Task: estimate the r2SCAN result for orthorhombic AlCdSrF7 in Cmce.
Answer: cell volume per atom 12.5 Å^3/atom

Q: What does r2SCAN give for rhombohedral RhV2C in R-3m?
A: The cell volume per atom is 11.4 Å^3/atom.

Q: What does PBEsol give for monoclinic Li2RbTlTeSe in Pm (+1.5% (001) biaxial strain)?
A: The cell volume per atom is 27.9 Å^3/atom.

Q: What does r2SCAN+U+rVV10 give for rhombohedral In2MnCdCl6 in R-3?
A: The cell volume per atom is 25.7 Å^3/atom.

Task: estimate the r2SCAN result for Y6Ru2Ag in Immm.
Answer: cell volume per atom 25.6 Å^3/atom

Task: estimate the r2SCAN+rVV10 result for hexagonal Bi3CuZr5 in P6_3/mcm.
Answer: cell volume per atom 21.6 Å^3/atom
Experimentally, it has a volume of 22.81 Å³/atom (293 K, diffraction).

Task: estimate the r2SCAN result for monoclinic ZnRh4Ni2 in C2/m.
Answer: cell volume per atom 12.9 Å^3/atom

Task: estimate the BEEF-vdW result for tetragonal GaNiIrMg in I-4m2 (remark: doubtful: it relaxed to a cell whose proportions differ from the given one's by over 8%).
Answer: cell volume per atom 14.0 Å^3/atom

Task: estimate the r2SCAN+rVV10 result for monoclinic Mn5C2 in C2/c.
Answer: cell volume per atom 10.2 Å^3/atom
As measured, it has a volume of 9.66 Å³/atom (298 K, diffraction).

Q: What does SCAN give for Pd3Si2 in P-3m1?
A: The cell volume per atom is 14.7 Å^3/atom.

Q: What does optB88-vdW give for triclinic AgPdI3O9 in P-1?
A: The cell volume per atom is 15.6 Å^3/atom.
Experiment gives it a volume of 15.61 Å³/atom (173 K, diffraction).

Q: What does r2SCAN give for hexagonal AmRbO2 in P6_3/mmc?
A: The cell volume per atom is 18.4 Å^3/atom.

Task: estimate the HSE06 result for TiRh2In in P4/mmm.
Answer: cell volume per atom 15.5 Å^3/atom

Task: estimate the r2SCAN result for orthorhombic GaAlIn2Sc8 in Imm2 (+3% (100) biaxial strain).
Answer: cell volume per atom 22.8 Å^3/atom

Task: estimate the r2SCAN result for rhombohedral Ga4Ir2Mn in R-3m.
Answer: cell volume per atom 15.1 Å^3/atom

Q: What does MACE-MPA-0 (machine-learned potential) give for monoclinic VAg2PO6 in C2/m (+1% (010) biaxial strain)?
A: The cell volume per atom is 13.5 Å^3/atom.
In experiments on unstrained VAg2PO6 (C2/m), the volume is 12.33 Å³/atom (diffraction).